Q: What does HSEsol give for K₂SeBr₂Cl₄ (I4/m, No. 87)?
A: The magnetic moment per atom is 0.00 μB per atom.

Task: estimate the r2SCAN result for the strontium palladium titanium oxide Sr₂PdTiO₆ (R3̄, No. 148).
Answer: ε∞ 5.91, wavenumber of the softest optical phonon 9 1/cm, top of the phonon spectrum at Γ with the LO–TO correction applied 823 1/cm, largest principal refractive index 2.59 and largest principal component of the Born dynamical charge on titanium 8.29 e

Task: estimate the r2SCAN result for the strontium calcium iron oxide SrCaFe₂O₄ (P4/mmm, No. 123) (superlattice with 2/2 periodicity).
Answer: density of states N(E) averaged over approximately EF ± 0.4 eV 0.332 states/eV per atom, electron spin polarization in an energy window around EF -65.70 % and largest single-site spin moment (m_max) 3.268 Bohr magnetons

Task: estimate the PBE result for the gallium aluminum phosphide GaAlP₂ (P4̄m2, No. 115) (remark: doubtful: the result may have an error that comes from the set-up or the analysis).
Answer: lowest optical phonon frequency at Γ (imaginary shown as negative) 40.21 1/cm

Q: What does r2SCAN give for the copper gallium bromide CuGaBr₄ (P4̄2c, No. 112)?
A: The mass per unit volume is 4.31 g/cc, the decomposition energy (negative if stable) is 11 meV atom⁻¹ and the cohesive energy is 2.78 eV atom⁻¹.

Task: estimate the HSE06 result for the tin molybdenum oxide Sn₂Mo₃O₈ (P3m1, No. 156).
Answer: calculated direct band gap 2.19 eV

Q: What does r2SCAN+U give for the nickel manganese chromium oxide NiMnCrO₄ (Imma, No. 74)?
A: The mass per unit volume is 5.18 g/cc.

Q: What does r2SCAN give for vacancy-ordered double perovskite cesium zirconium chloride?
A: The magnetic moment per atom is 0.00 μB per atom.

Q: What does PBEsol give for the tin antimonide Sn₃Sb₂ (P3̄m1, No. 164)?
A: The average volume per atom is 29.8 Å^3/atom.

Task: estimate the r2SCAN result for intermetallic LaCo₃ (R3̄m, No. 166).
Answer: largest atomic magnetic moment 1.90 Bohr magnetons, saturation magnetisation μ_0M_s 0.00 T, absolute spin polarisation at the Fermi level 0.0 % and energetic preference for ferromagnetism over the lowest-lying alternative ordering -15.7 meV per magnetic atom

Q: What does r2SCAN give for the barium scandium osmium oxide Ba₂ScOsO₆ (Cmcm, No. 63)?
A: The average volume per atom is 13.7 Å^3/atom.

Q: What does HSE06 give for CuGaI2 (I4/mcm)?
A: The calculated direct band gap is 1.11 eV.

Task: estimate the r2SCAN result for the molybdenum vanadium carbide MoVC (P3m1, No. 156) (keeping the TaVC lattice).
Answer: compression modulus 185 GPa

Task: estimate the r2SCAN+rVV10 result for the technetium cobalt phosphide TcCo₃P₂ (Pmn2₁, No. 31).
Answer: magnetic moment per atom 0.65 μB per atom

Task: estimate the r2SCAN result for the cesium mercury rhodium fluoride Cs₂HgRhF₆ (Fm3̄m, No. 225).
Answer: calculated bandgap 0.00 eV

Task: estimate the PBE result for cubic BaF2 (Fm-3m).
Answer: average volume per atom 20.5 Å^3/atom
As measured, it has a volume of 19.86 Å³/atom (diffraction).